LiLaEuTe3 in Cmcm was studied in DFT-PBE, where its largest atomic moment equals 6.88 μB, its magnetisation equals 0.42 T and its lead of parallel spins over the best other order equals 0.0 meV per magnetic atom.
Within VASP (PBEsol with hybrid band edges), GaSe with 10^17.5 beryllium dopant atoms per cubic centimetre, synthesized at 700 °C with the anion share set to 1 (remark: in holes, at the solubility limit) is found to have a log10 of the doping limit per cm³ of 13.63.
Within DFT-PBEsol, zinc-blende ZnS in F-43m (-2.4% uniaxial strain along [111]) is found to have a lattice constant a of 5.334 Å, a density of 4.266 g/cm³, a mean distance to the nearest neighbour of 2.299 Å, a shortest distance from S to its first shell of neighbours of 2.299 Å, a longest distance from S to its first shell of neighbours of 2.314 Å and a mean transverse strain of 0.615 %. Experimentally, unstrained ZnS (F-43m) has a = 5.41 Å (quoted from Landolt-Börnstein). Experimentally, unstrained ZnS (sphalerite, F-43m) has a density of 4 g/cm³ (298 K).
SrMg2As2 in P-3m1 was studied in DFT (r2SCAN), where its electronic permittivity equals 7.44.
Within hybrid DFT (HSE06), ferroelectric lithium niobate in R3c is found to have a calculated band gap of 5.1 eV. As measured, it has a band gap of 4.0 eV (approximate).
Within PET-OMAD-S (machine-learned potential), L12 Pt3In in Pm-3m is found to have a shear modulus (Hill average) of 61.13 GPa, a Young's modulus (Hill average) of 166.7 GPa, an elastic constant C11 of 256.9 GPa, an elastic constant C12 of 175.9 GPa, an elastic constant C44 of 80.58 GPa and a Poisson's ratio (Hill average) of 0.363.
Within PBEsol with the coupling to phonons, Mo3Re in R-3m is found to have a Sommerfeld coefficient γ of 16.33 mJ/(mol K²).
Within DFT-PBEsol, Li2BiNbO6 in C2/m is found to have a mean distance from Bi to its 6 nearest neighbours of 2.110 Å.